At the HSE06 level, Ga2AlSbSe3 (Cm) shows an enthalpy of formation of -0.62 eV atom⁻¹. According to r2SCAN with HSE06 band edges, the point defect Mn_Zn in spinel zinc indate (remark: further charges may be stable; Its formation energy is below zero at every Fermi level, so either the crystal takes up this defect in bulk, or a competing phase that would limit it isn't listed) has a zero-phonon transition energy for hole capture by the q = 0 defect of 1.58 eV. At the r²SCAN level, Sc2NiAu (P4/mmm) shows an orbital-resolved DOS at E_F for Sc 3d (eV⁻¹ per Sc atom) of 0.66, an orbital-resolved DOS at E_F for Ni 3d (eV⁻¹ per Ni atom) of 0.54 and an orbital-resolved DOS at E_F for Au 5d (eV⁻¹ per Au atom) of 0.093. According to r²SCAN, the (11-2) surface of SrSi(AsO4)2 (C2/m) (ending in O over O) has an outward displacement of the outermost O atoms relative to the slab centre of -0.18 Å. At the r²SCAN level, VZn₃ (No. 123) shows a L* (CIELAB colour) of 77, an a* coordinate in CIELAB color space of -1, a CIELAB b* of 7 and a C* (CIELAB color) of 8. According to GW (G0W0@r2SCAN), stannite CFTS has a calculated lowest direct bandgap of 1.01 eV, a calculated E_g^SOC of 0.62 eV, a quasi-particle pole strength at the valence band top of 0.61 and a quasi-particle pole strength at the conduction band bottom of 0.72. Experiment gives it an optical gap of 1.32 eV (at an unstated temperature, from a Tauc plot of absorbance, the lower of two powders, the other giving 1.39 eV) and a band gap of 1.32 eV (tetragonal stannite, powder, UV-Vis-NIR absorption). At the r2SCAN+SOC level, electrons in Li2Pt(OH)6 (P-3) shows a maximum power factor divided by relaxation time at 300 K of 19 ×10¹⁰ W/(m K² s), a maximum power factor divided by relaxation time at 600 K of 42 ×10¹⁰ W/(m K² s) and a maximum power factor divided by relaxation time at 900 K of 60 ×10¹⁰ W/(m K² s). At the r²SCAN level, KRhP₄O₁₂ (No. 12) shows an occupation n_2p per O atom of 4.8 and a centroid of the occupied O 2p PDOS (E_VBM = 0) of -4.36 eV. At the PBEsol level, the neutral point defect Va_O (site 7 of 8) in MgFe₂P₂O₈ (No. 1) (26-atom cell, from the pure elements) shows a formation energy E_f of 4.59 eV. According to HSE06, CrMoPAs₃ (No. 8) has an enthalpy of formation of -0.14 eV atom⁻¹. According to HSE06, a nearest-neighbor P_Ge–Va_Ge pair in germanium (Ge) has a total spin moment for q = 0 of 1 μB, a total spin moment for q = -2 of 1 μB and a total spin moment for q = -3 of 0 μB. At the r2SCAN+U level, MnPtF6 (R-3) shows a vibrational Helmholtz free energy at 50 K of 53 meV atom⁻¹, a vibrational Helmholtz free energy at 100 K of 51 meV atom⁻¹, a vibrational Helmholtz free energy at 200 K of 38 meV atom⁻¹, a vibrational Helmholtz free energy at 298 K of 16 meV atom⁻¹, a vibrational Helmholtz free energy at 600 K of -89 meV atom⁻¹ and a vibrational Helmholtz free energy at 1000 K of -284 meV atom⁻¹. According to PBEsol, CoNi₃ (101̄0) (No. 166) (6.4 Å film) has a net magnetization of 0.96 μ_B/atom. According to PBEsol, Ti₂NAs (No. 194) has a D(E) averaged from about 0.4 eV below to about 0.4 eV above E_F of 0.393 states/eV per atom. At the HSE06 level, TiIrCuSn (F-43m) shows a calculated lowest direct bandgap of 1.48 eV, a calculated E_g^SOC of 0.86 eV and a calculated lowest direct energy gap with spin–orbit effects of 1.44 eV. According to r2SCAN+rVV10, GdSBr (No. 14) has an enthalpy of formation of -2.28 eV atom⁻¹. At the r2SCAN+U level, Cu₂Ge(PO₄)₂(OH)₂·4H₂O (No. 14) shows an occupation n_3d per Cu atom of 9.2, a centroid of the occupied Cu 3d PDOS (E_VBM = 0) of -2.77 eV, an occupation n_4s per Ge atom of 0.6, a centroid of the occupied Ge 4s PDOS (E_VBM = 0) of -9.07 eV, an occupation n_4p per Ge atom of 1.0 and a centroid of the occupied Ge 4p PDOS (E_VBM = 0) of -6.00 eV. At the r²SCAN level, CuMnHfS₄ (No. 74) shows an average atomic basin volume of copper from Bader analysis of 13.9 Å3, an average atomic basin volume of manganese from Bader analysis of 10.4 Å3, an average atomic basin volume of hafnium from Bader analysis of 12.0 Å3 and an average atomic basin volume of sulfur from Bader analysis of 24.3 Å3. According to r²SCAN, V2RuIr5 (Amm2) has a volume-specific absorption cross-section σ_abs/V of a small sphere in H₂O (400–700 nm) of 5.1 μm²/μm³ and a volume-specific absorption cross-section σ_abs/V of a small sphere in H₂O (700–1350 nm) of 2.4 μm²/μm³. According to r²SCAN, BaZn₂SnGe (No. 107) has an ε_2^inter(3 eV) of 17 and an ε_2^inter(5 eV) of 6.0. At the r²SCAN level, ErAl₂Ge₂ (No. 164) shows a λ of 0.32, a Σλ_ν/λ for the three lowest phonon branches (ν = 1–3) of 38 %, a superconducting T_c without 4f moments of 0.00 K, a superconducting transition temperature from an anisotropic calculation without 4f moments of 0.00 K, an electronic heat capacity coefficient renormalised by electron-phonon coupling of 4.2 mJ/(K² mol of formula units) and an electronic density of states N(E_F) for both spin directions of 0.27 per eV per atom. According to Vashishta (force field), wurtzite silicon carbide (-3% uniaxial strain along [0001]) has a strain energy of 8.159 meV atom⁻¹ and a uniaxial stress (tension positive) of -8.202 GPa. At the r2SCAN+rVV10 level, C₆H₁₆I₂N₂Pd (No. 15) shows an occupation n_2p per C atom of 3.0, a centroid of the occupied C 2p PDOS (E_VBM = 0) of -5.63 eV, an occupation n_5p per I atom of 5.4 and a centroid of the occupied I 5p PDOS (E_VBM = 0) of -1.06 eV. At the r2SCAN+D4 level, InSiS₃ (No. 162) shows a lowest optical phonon frequency at Γ (imaginary shown as negative) of 58.59 cm-1, an average high-frequency dielectric constant of 6.175 and a direction-averaged n(0) of 2.485.